First-principles data

HSE06 predicts that In₉RhTe₈ [#148] has a calculated band gap of 0.00 eV.

rSCAN predicts that Ag₂AuTi [#139] (in the unit cell of ScAuAg₂) has a calculated band gap of 0.00 eV.

HSEsol predicts that monoclinic LaTaO4 [P21/c] has a calculated band gap of 5.07 eV.

HSE06 gives Au₅Mo [#10] (-0.8% (001) biaxial strain) a calculated band gap of 0.00 eV.

HSE06 gives Cu₄GePd [#12] a calculated band gap of 0.00 eV.

r2SCAN gives In₂S₃ [#141] a calculated band gap of 1.40 eV. As measured, it has a band gap of 2.12 eV (powder, optical characterisation).

r2SCAN gives Mg2AgGa7 [P-4m2] a calculated band gap of 0.00 eV.

r2SCAN gives Mo₆Os [#12] a calculated band gap of 0.00 eV.

HSE06 predicts that YbZnF4 [P21/c] has a calculated band gap of 0.28 eV.

HSE06 gives ordered Mg₀.₅Zn₀.₅Cl₂ [#110] a calculated band gap of 6.08 eV.

HSE06 predicts that Y3GaAlSb5 [R3m] has a calculated band gap of 0.79 eV.

r2SCAN gives Au₃Cu [#139] a calculated band gap of 0.00 eV. Measurements on Au3Cu (ordered L1_2, Pm-3m) find a band gap of 0 eV (metallic, no gap).

r2SCAN gives K2NiF4-type Ba₂O₄Zr (sheared by +4.5% between the [110] and [001] axes) a calculated band gap of 3.59 eV.

LDA predicts that GeMoSi₂Ti₄ [#44] (+1.2% (001) biaxial strain) has a calculated band gap of 0.00 eV.

r2SCAN gives Au₂In₅Mg₄ [#10] a calculated band gap of 0.00 eV.

HSE06+D3(BJ) predicts that S₂Se₂TeTi [#2] has a calculated band gap of 0.46 eV.